IrNaCs3O6 in R-3c was studied in r2SCAN shifted to the HSE06 gap, where its long-wavelength refractive index equals 2.31, its optical dielectric constant equals 5.34, its 589 nm refractive index equals 2.14, its optical anisotropy Δn in the long-wavelength limit equals 0.031, its birefringence at 589 nm equals 1.359 and its direct absorption onset at α = 1 μm⁻¹ equals 1.36 eV.
MnW5Ta6 in Immm was studied in r²SCAN, where its elastic stiffness constant C44 equals 79.2 GPa, its elastic stiffness constant C55 equals 96.6 GPa and its elastic stiffness constant C66 equals 88.6 GPa.
β-Sn in I41/amd was studied in r2SCAN+D3(BJ)-ATM, where its DOS within ~0.2 eV of EF equals 0.430 states/eV per atom, its mean Fermi velocity ⟨vF⟩ equals 13.45 10⁵ m/s, its Drude ħω_p (rms average over x, y and z) equals 9.059 eV, its ħω_p,ab equals 9.322 eV, its Drude plasma frequency for light polarized along c equals 8.509 eV and its ⟨ρλ⟩ (orientational average) equals 8.808 10⁻¹⁶ Ω m².
the GaZnTi (11-20) surface in P-6m2 (8.4-Å-thick slab) was studied in GGA-PBEsol, where its surface formation energy equals 1.63 J/m2.
HgNaRbF6 in P312 was studied in r²SCAN, where its 300 K effective density of valence-band states NV equals 1.9e+21 cm^-3, its energy offset ΔE to the next same-spin valence band equals 0.00 eV and its magnitude of the VBM offset between spin channels equals 0.82 eV.
Mn3Nd2Sb4S12 in P-1 was studied in r²SCAN, where its shear modulus of elasticity equals 25.3 GPa, its Young's modulus equals 63.4 GPa, its lateral contraction ratio ν equals 0.25, its density equals 4.68 g/cm^3, its bulk modulus under hydrostatic loading equals 40.7 GPa and its universal anisotropic index equals 0.40.
Within PET-OMAD-S (machine-learned potential), Mo2LaB2N in I4/mmm (remark: doubtful: the cell is unstable against strain in DFT) is found to have a stiffness matrix element C11 of 236.9 GPa, a stiffness matrix element C12 of 249.4 GPa, a stiffness matrix element C13 of 57.05 GPa, a stiffness matrix element C33 of 457.8 GPa and a stiffness matrix element C44 of 67.81 GPa.
Sn3V12P in Pmmm was studied in r²SCAN, where its plasma frequency equals 1.53 eV, its rms Fermi velocity ⟨v_F²⟩^(1/2) equals 1.29 ×10⁵ m/s, its bulk resistivity × electron mean free path equals 30.8 ×10⁻¹⁶ Ω m², its minimum plasma energy ħω_p equals 1.44 eV, its maximum plasma energy ħω_p equals 1.66 eV and its figure of merit ρλ along the optimal transport axis equals 29.5 ×10⁻¹⁶ Ω m².
Within r2SCAN+rVV10, Pd2Se3 in Pmmn is found to have an interlayer sliding barrier of 3.13 meV/Å² and an interlayer sliding barrier (at the harder gap if there are two) of 3.13 meV/Å².
Zn4YSr3 in P4/mmm was studied in r²SCAN, where its NN Zn–Zn separation equals 2.99 Å, its minimum yttrium–zinc bond distance d_min equals 3.07 Å and its minimum strontium–zinc bond distance d_min equals 3.32 Å.
Pt5Pd5Ba2 in Pmmm was studied in r²SCAN, where its CIELAB lightness equals 82, its a* (CIELAB colour) equals 0.00, its b* coordinate in CIELAB colour space equals 0.00 and its C* (CIELAB color) equals 0.00.
TiCa3BaAs4 in P-43n was studied in r²SCAN, where its magnetization M equals 0.00 μB per atom.
Within r2SCAN + SOC, holes in Y2SnSe4 in C2/m (remark: The undoped crystal's own electrons and holes change the coefficient by 10 μV/K or more up to 10¹⁸ per cm³ at 900 K, and the second set's often at heavier doping and lower temperature too. Those values hang on the gap, and on giving electrons and holes the same relaxation time. r2SCAN usually makes a gap too narrow. HSE06 gives these bands a gap of 1.20 eV) is found to have a thermopower at 600 K for a doping level of 1e+18 cm⁻³ of 529 μV K⁻¹, a thermopower at 600 K for a doping level of 1e+19 cm⁻³ of 333 μV K⁻¹, a thermopower at 600 K for a doping level of 1e+20 cm⁻³ of 155 μV K⁻¹ and a thermopower at 600 K for a doping level of 1e+21 cm⁻³ of 53 μV K⁻¹.
Hg2SnZn3S6 in P1 (uniaxial strain ∥ [100]: -3.6%) was studied in DD-r2SCANH, where its computed VBM–CBM gap equals 1.37 eV.
Within r2SCAN+rVV10, C10H10Cl4MnN2 in C2/c is found to have a vibrational Helmholtz energy A_vib at 50 K of 192 meV atom⁻¹, a vibrational Helmholtz energy A_vib at 100 K of 190 meV atom⁻¹, a vibrational Helmholtz energy A_vib at 200 K of 183 meV atom⁻¹, a vibrational Helmholtz energy A_vib at 298 K of 171 meV atom⁻¹, a vibrational Helmholtz energy A_vib at 600 K of 114 meV atom⁻¹ and a vibrational Helmholtz energy A_vib at 1000 K of 0.0 meV atom⁻¹.
Within r²SCAN, the (101) surface of MnFeCuGe2 in Pmma (ending in Ge over Fe) is found to have a WF of 4.36 eV.
Sn3CaCs4Cl12 in Im-3m was studied in r2SCAN+rVV10, where its number of electrons in occupied 5p states per Cs atom equals 6.0, its mean energy of the filled cesium 5p states measured from the valence band edge equals -8.79 eV, its number of electrons in occupied 5s states per Sn atom equals 1.9, its mean energy of the filled tin 5s states measured from the valence band edge equals -5.52 eV, its number of electrons in occupied 5p states per Sn atom equals 1.4 and its number of electrons in occupied 3p states per Cl atom equals 5.6.
SnPdSc in P-62c was studied in r2SCAN+rVV10, where its bulk modulus B0 equals 118 GPa.
RhKF5 in Imma was studied in r²SCAN, where its magnetization M equals 0.00 μB per atom.
Within MACE-MPA-0 (machine-learned potential), Ga4C3 in R-3m (remark: without LO-TO splitting) is found to have an ω_max(Γ) of 532 cm^-1.
Within r²SCAN, Ga2ZnNi5 in I4/mmm is found to have a real dielectric function ε1(633 nm) of -6.3 and an imaginary part of the dielectric function at 633 nm of 16.
Within r2SCAN+U, CuF2 in C2/m is found to have a cell volume per atom of 11.4 Å³/atom. In the lab, CuF2 (P21/c) shows a volume of 11.57 Å³/atom (diffraction).
Mg3Ag3In2 in Pmmn was studied in r²SCAN, where its minimum magnesium–silver bond distance d_min equals 2.92 Å and its minimum silver–indium bond distance d_min equals 2.97 Å.
Within r²SCAN, YbLiP4O12 in C2/c (at 300 kelvin) is found to have an upper cut-off frequency enclosing 50% of the integrated spectral thermal conductivity κ(ω) of 52 cm^-1 and an upper cut-off frequency enclosing 90% of the integrated spectral thermal conductivity κ(ω) of 330 cm^-1.